formula & symmetry & system & lab value & functional & cell volume per atom [Å3/atom] \\
\hline
monoclinic Ga2Fe2Sc2C & C2/m & - & - & DFT (r2SCAN) & 14.9 \\
B2 RuTi & - & ε_[111] = -0.5%, uniaxial & unstrained RuTi (Pm-3m): volume = 14.42 Å³/atom (diffraction) & SCAN+rVV10 & 14.3 \\
tetragonal Mn2La2O3S2 & I4/mmm & - & - & PET-OMat-S (machine-learned potential) & 17.5 \\
AgLaSn & P63/mmc & - & - & OFR2 & 26.3 \\
rhombohedral Mg4TeSe3 & R3m & - & - & r²SCAN+rVV10 & 27.8 \\
orthorhombic SiH3Cl & Cmc2_1 & - & - & PET-OMat-S+D3(BJ) (machine-learned potential) & 15.8 \\
LaCu0.75Al0.25O3 & R-3c & disordered solid solution & - & DFT (r2SCAN) & 11.4 \\
tetragonal Cu2RhTi & I4/mmm & - & - & MACE-MPA-0 (machine-learned potential) & 13.4 \\
rhombohedral Ti3MgLa2Ba2O12 & R-3m & - & - & DFT (r2SCAN) & 12.4 \\
tetragonal Al2Cu2PdIrZr2 & P-4m2 & - & - & DFT (r2SCAN) & 15.7 \\
orthorhombic Zn4Au3Mg & Immm & - & - & DFT (r2SCAN) & 15.7 \\
monoclinic TiUBaO6 & P2_1/c & - & volume = 15.32 Å³/atom (diffraction) & DFT (r2SCAN) & 15.5 \\
tetragonal Rb2GeBr2I2 & I4/mmm & - & - & LAK & 40.3 \\
orthorhombic MnAg2SbSe4 & Pmn2_1 & - & - & r²SCAN+rVV10 & 27.0 \\
tetragonal Pb2Al2KCs & P4mm & - & - & DFT-PBEsol & 33.7 \\
orthorhombic RhCa3 & Pnma & - & - & DFT (r2SCAN) & 29.6 \\
tetragonal Ni2RuAlC & P4/mmm & - & - & hybrid DFT (HSE06) & 11.1 \\
hexagonal AlB2 & P6/mmm & - & - & HISS & 8.3 \\
orthorhombic BiLi9Sb2 & Immm & +0.75% (001) biaxial strain & - & DFT (r2SCAN) & 18.2 \\
rhombohedral AlB5N6 & R3 & - & - & GAM & 6.7 \\
orthorhombic CoTi4C2 & Cmcm & - & - & DFT (r2SCAN) & 12.3 \\
tetragonal PtSrBa & P4/nmm & - & - & DFT (r2SCAN) & 34.7 \\
orthorhombic Al6ZnMgEu2 & C222 & - & - & DFT-PBEsol & 20.7 \\
rhombohedral Al3Fe8 & R-3m & - & - & DFT (r2SCAN) & 12.2 \\
orthorhombic ScLaTe3 & Pnma & - & - & r²SCAN+rVV10 & 31.5 \\
orthorhombic PdNiSr2As4 & Amm2 & - & - & DFT (r2SCAN) & 21.1 \\
Sr4Cu2Mn3O8Se2 & I4/mmm & - & - & DFT (r2SCAN) & 14.1 \\
vacancy-ordered double perovskite SnCs2Cl6 & - & - & volume = 30.97 Å³/atom (diffraction) & DFT (r2SCAN) & 31.9 \\
tetragonal BiTlOSe & P4/nmm & - & - & r²SCAN+rVV10 & 22.6 \\
PbPtO4 & P2/m & - & - & MACE-MPA-0 (machine-learned potential) & 13.2 \\
monoclinic Tl2SHBr & P2_1/m & - & - & r²SCAN+rVV10 & 25.9 \\
Mg3MnBr8 & R-3m & - & - & r²SCAN+U+rVV10 & 26.7 \\